{"compound": "NaLi₂AgI₄", "space_group": "I-42m", "system": "-4.5% uniaxial strain parallel to [110]", "method": "optB88-vdW", "volume [Å³/atom]": 36.0}
{"compound": "HfTiNbAu", "space_group": "P4mm", "method": "r2SCAN", "volume [Å³/atom]": 18.3}
{"compound": "Zr3CO4", "space_group": "C2/m", "method": "r2SCAN+rVV10", "volume [Å³/atom]": 11.9}
{"compound": "PbSnS₂", "space_group": "C2/m", "method": "HSEsol", "volume [Å³/atom]": 24.7}
{"compound": "RuNiGaAl", "space_group": "Pmmm", "method": "BEEF-vdW", "volume [Å³/atom]": 13.1}
{"compound": "Tl₂Ag₂TeS", "space_group": "P2₁/m", "method": "r2SCAN", "volume [Å³/atom]": 25.6}
{"compound": "AuZn₂Ag", "space_group": "P4/mmm", "method": "PET-MAD-S 1.6 (machine-learned potential)", "volume [Å³/atom]": 15.6, "experimental value": "AuZn2Ag (Fm-3m): volume 15.60 Å³/atom (diffraction)"}
{"compound": "Co₂ZnGa", "space_group": "I4/mmm", "method": "r2SCAN", "volume [Å³/atom]": 11.8}
{"compound": "SnSb₂O₇", "space_group": "C2/c", "method": "r2SCAN+rVV10", "volume [Å³/atom]": 11.6}
{"compound": "Y₂Sc₂O", "space_group": "P4/mmm", "system": "pressure: 6 GPa", "method": "MACE-MPA-0 (machine-learned potential)", "volume [Å³/atom]": 20.5}
{"compound": "Sc3Mg2Ga4", "space_group": "C2/m", "method": "r2SCAN", "volume [Å³/atom]": 18.9}
{"compound": "Ba2HfSe4", "space_group": "I4/mmm", "system": "+1% biaxial strain in the (001) plane", "method": "PBEsol+D3(BJ)", "volume [Å³/atom]": 29.5}
{"compound": "ZnBeAsH", "space_group": "P3m1", "method": "HSE06", "volume [Å³/atom]": 12.9}
{"compound": "LiErNiSn", "space_group": "F-43m", "method": "r2SCAN", "volume [Å³/atom]": 17.0}
{"compound": "TiRhAs", "space_group": "F-43m", "method": "PBEsol", "volume [Å³/atom]": 16.5, "experimental value": "TiRhAs (Pnma): volume 14.88 Å³/atom (diffraction)"}
{"compound": "Rh₄CuAl₅", "space_group": "P4/mmm", "method": "r2SCAN", "volume [Å³/atom]": 13.2}
{"compound": "ordered Hg₀.₇₅Zn₀.₂₅Te", "space_group": "R3m", "method": "r2SCAN", "volume [Å³/atom]": 33.7}
{"compound": "Ba₄Mg₃", "space_group": "R-3m", "method": "r2SCAN", "volume [Å³/atom]": 47.6}
{"compound": "CaRuO₅", "space_group": "P-1", "method": "r2SCAN", "volume [Å³/atom]": 14.1}
{"compound": "Ca₂HgF₆", "space_group": "Immm", "system": "+2.4% biaxial strain parallel to (001)", "method": "PBEsol", "volume [Å³/atom]": 13.9}
{"compound": "PdAu", "space_group": "Pm-3m", "method": "TPSS", "volume [Å³/atom]": 16.2}
{"compound": "Ca₂PdNiZn", "space_group": "Imm2", "method": "PET-OMat-S (machine-learned potential)", "volume [Å³/atom]": 20.6}
{"compound": "In2B3N3P2", "space_group": "I-4m2", "method": "rSCAN", "volume [Å³/atom]": 13.1}
{"compound": "RhPdGaAl", "space_group": "P4mm", "method": "r2SCAN", "volume [Å³/atom]": 13.9}